DFT results

[r2SCAN] Tm3Cu4Sn4 (space group C2/m): energy of formation = -0.53 eV per atom
[HSE06] NiAg (space group R-3m, no. 166): theoretical band gap = 0.00 eV
[r2SCAN+rVV10] C19H13BrO3S (space group P-1): nearest neighbours (C–H) = 1.08 Å, nearest neighbours (C–O) = 1.36 Å, nearest neighbours (C–C) = 1.37 Å, nearest neighbours (O–S) = 1.44 Å, nearest neighbours (C–Br) = 1.91 Å
[r2SCAN+rVV10] NaAgPbCl4 (space group Imma, no. 74): nearest neighbours (Ag–Cl) = 2.53 Å, nearest neighbours (Na–Cl) = 2.76 Å, nearest neighbours (Pb–Cl) = 2.86 Å
[r2SCAN+rVV10] CoSn2(101)/RbO(011) (remark: this method failed a lab check: work of separation): work of separation = 0.38 J/m²
[r2SCAN] LaCeCu2O2Te2 (space group P4mm, no. 99): volume = 20.2 Å³ per atom
[AMSET without the carriers' screening of phonons (r2SCAN's bands fitted to HSE06's, with spin-orbit coupling)] ordered Sn0.5Ge0.5Te (space group R3m, no. 160), temperature: 300, bands: hse06, carriers: electrons, doping: 19: share of polar phonons in the pure crystal's scattering of electrons at 300 K = 83 %, rate at which polar phonons scatter electrons in the pure crystal at 300 K = 18.7 per ps, conductivity with 10¹⁹ electrons per cm³ at 300 K by AMSET = 657 S/cm, Seebeck coefficient with 10¹⁹ electrons per cm³ at 300 K by AMSET = -208 μV/K
[BEEF-vdW] CeRu4P12 (space group Im-3, no. 204): lattice constant a = 8.097 Å [observed: a = 8.038 Å (X-ray diffraction)]
[r2SCAN] Zn4Ta2O9 (space group Pbcn, no. 60): cohesive energy with spin-orbit coupling = 5.39 eV/atom
[r2SCAN] CuAl (space group Pmmn): permittivity at 633 nm (ε1) = -11, permittivity at 633 nm (ε2) = 35
[PBEsol] Sc2TaC2 (space group C2/c): lowest optical phonon at the zone centre (negative if imaginary) = 142.4 cm⁻¹
[r2SCAN] CrNi2Ga2 (space group Cmmm, no. 65): energy of formation = -0.26 eV per atom
[HSE06] Mo10B4AsP (space group I422), +2% uniaxial strain along [100]: density of states within about 0.4 eV of the Fermi level = 0.540 states/eV per atom, energy relative to the unstrained cell = 5.115 meV/atom, uniaxial stress, positive in tension = 6.214 GPa
[r2SCAN] Rh5Zn4In (space group P4/mmm): colour CIELAB (L*) = 77, colour CIELAB (a*) = -1, colour CIELAB (b*) = -1, colour CIELAB (C*) = 2
[r2SCAN+rVV10] MoC(10-10)/TiC(100), fit 2: work of separation = 3.03 J/m², shortest distance across = 1.48 Å, contact potential = 0.755 eV
[r2SCAN+rVV10] C14H17N3O3 (space group P-1, no. 2): electron density of states mass = 5.9 m_e, effective density of conduction states at 300 K = 3.6e+20 per cm³, distance to the next conduction band = 0.14 eV, hole mass = 4.2 m_e, hole density of states mass = 7.0 m_e, effective density of valence states at 300 K = 4.6e+20 per cm³
[HSE06] non-crystalline SiO2, Cl_i center, site-averaged, EF − E_VBM = 0, Cl2 molecules as the reservoir (remark: this method failed its lab check; a learned potential made the glass; HSE06 spreads holes too much in silica): formation energy (charge +1) = -0.44 eV, formation energy (charge 0) = 1.26 eV, formation energy (charge -1) = 4.67 eV
[DD-r2SCANH] Cu2Ga2SeTe3 (space group C2, no. 5), -1.2% isotropic strain within the (001) plane: theoretical band gap = 1.23 eV
[r2SCAN+rVV10 with HSE06 band edges] Au(111) on LaAlO3(11−20) (rhombohedral perovskite structure): electron barrier = 2.12 eV
[r2SCAN+D4] ordered Sr0.8Ca0.2S (space group I4/mmm, no. 139): mean electronic relative permittivity = 4.330, long-wavelength refractive index (mean over directions) = 2.081, birefringence (extraordinary less ordinary index) = 0.001
[r2SCAN] magnesium chromate (MgCrO4) (space group Cmcm, no. 63): isochoric specific heat at 298 K = 0.750 J/(g K)
[r2SCAN+D4] K2Te (space group Fm-3m): lattice constant a = 8.152 Å [observed: a = 8.15 Å (fluorite, X-ray diffraction)]
[r2SCAN] La2ScGaO6 (space group P2_1/c, no. 14): shear modulus = 85.0 GPa, Young's modulus = 219 GPa, Poisson ratio = 0.29, density = 6.46 g/cm³, hydrostatic bulk modulus = 173 GPa, universal anisotropy index = 0.12
[r2SCAN shifted to the HSE06 gap + spin-orbit coupling] Na2CaMgBi2 (space group Pmc2_1, no. 26): theoretical onset above band gap = 0.31 eV, onset of direct absorption at 10 per μm = 1.63 eV, direct absorption at 589 nm = 26 per μm, efficiency of an ideal solar cell 0.5 μm thick by direct absorption = 0.3 %
[LAK] Sr2CrTaO6 (space group P4/mbm, no. 127), ISPIN = 1 (remark: doubtful: it includes the strain energy of another functional's geometry): energy relative to the ferromagnetic start = 2108 meV per Cr atom
[r2SCAN+rVV10, corrected for spin-orbit coupling] CaTaO2N (space group Pmc21): theoretical band gap = 1.90 eV [observed: CaTaO2N (orthorhombic perovskite, Pnma): band gap = 2.4 eV (powder, diffuse reflectance)]
[r2SCAN] Hf3PtCu2Zn3 (space group P-62m): states at the Fermi level = 0.64 per eV per atom
[r2SCAN] DyNi3Al9 (11-26) (space group R32, no. 155), ISPIN = 1: surface energy = 1.80 J/m²
[r2SCAN+U+rVV10] Suzuki-phase Na6MnBr8: energy of formation = -1.69 eV per atom
[r2SCAN] Zr3RhO (space group Cmcm): energy of formation = -1.55 eV per atom
[r2SCAN] Ba3Al2O5Cl2 (space group I213): mean electron mass = 0.41 electron masses
[r2SCAN+rVV10] FrZnI3 (space group Cmc21): highest phonon frequency = 211 cm-1, highest longitudinal phonon frequency at gamma = 211 cm-1, mean phonon frequency = 78 cm-1, Debye temperature of the mean phonon frequency = 149 K, widest phonon gap = 35 cm-1, zero point energy = 14.5 meV/atom